Calculations on Ir2ZnSn2 (Immm, no. 71) with r²SCAN yield a volume of 18 Å³/atom. With r²SCAN, we obtain for SrPt3Si (C2/m, no. 12) a volume of 18 Å³/atom. With r²SCAN, we obtain for Cu3GeS4 (Pmn21, no. 31) a volume of 18 Å³/atom. Measurements on Cu3GeS4 (C2/c) find a volume of 28.57 Å³/atom (296 K, diffraction). Calculations on HfZrSe2Te2 (P-3m1) (+0.5% biaxial strain in the (0001) plane) with vdW-DF3-opt1 yield a volume of 27 Å³/atom. Calculations on scheelite-type PbMoO4 with r²SCAN+D3 (remark: D3 may have made this false) yield a volume of 15 Å³/atom. Experimentally, it has a volume of 14.88 Å³/atom (diffraction). Calculations on PbHfSe3 (P-1, no. 2) with r²SCAN yield a volume of 29 Å³/atom. With PBEsol, we obtain for RuAu (P-3m1, no. 164) a volume of 15 Å³/atom. Calculations on U2Cu2As3O (P4/nmm, no. 129) with r²SCAN yield a volume of 17 Å³/atom.